r2SCAN+rVV10 with HSE06 band edges gives P63mc Al4SiC4(10-10) on R3m MoS2(0001) a barrier height for holes going from Al₄SiC₄ to MoS₂ of -0.17 eV and a barrier height for electrons going from MoS₂ to Al₄SiC₄ of 0.35 eV.
r2SCAN gives the (1 1 0) ScWTc₂ surface (space group #225) a specific surface energy of 2.60 J m⁻².
r2SCAN with HSE06 band edges gives N on O's site in BaNdGaO4 (space group P212121) (site 4a at 0.16 0.75 0.47) (remark: 4f levels left out) a transition level ε(+2/+3) measured from the VBM of 0.82 eV, a transition level ε(+2/+3) measured down from the CBM of 4.66 eV, a transition level ε(-1/0) measured from the VBM of 2.21 eV and a transition level ε(-1/0) measured down from the CBM of 3.26 eV.
r2SCAN gives YbCd₂ (space group #194) a σ_abs/V for a small spherical nanoparticle in water at λ = 400–700 nm of 25 μm²/μm³ and a σ_abs/V for a small spherical nanoparticle in water at λ = 700–1350 nm of 3.6 μm²/μm³.
r2SCAN+rVV10 predicts that KBa₃AgHgBi₂ (space group #25) has a B0 of 27 GPa.
r2SCAN predicts that FeNiRh4Al2 (space group P4/mmm) has an iron electric field gradient (Vzz) of -0.49 ×10²¹ V/m², an iron electric field gradient (EFG) asymmetry parameter of 0.00, a nickel electric field gradient (Vzz) of -6.94 ×10²¹ V/m², a nickel electric field gradient (EFG) asymmetry parameter of 0.00, a modulus of the nickel nuclear quadrupole coupling e²Qq/h of 27.2 MHz and a Ni NQR frequency ν_NQR (highest line) of 13.6 MHz.
r2SCAN gives mercury tungstate (space group #15) a mean Bader atomic volume of mercury of 19.1 Å3, a mean Bader atomic volume of tungsten of 9.4 Å3 and a mean Bader atomic volume of oxygen of 13.4 Å3.
HSE06+D3(BJ) predicts that 1T-palladium diselenide (space group #164) (pressure: 1 GPa) has a cell volume per atom of 18.3 Å3/atom. Experimentally, PdSe2 (Pbca) at ambient pressure has a volume of 21.20 Å³/atom (diffraction).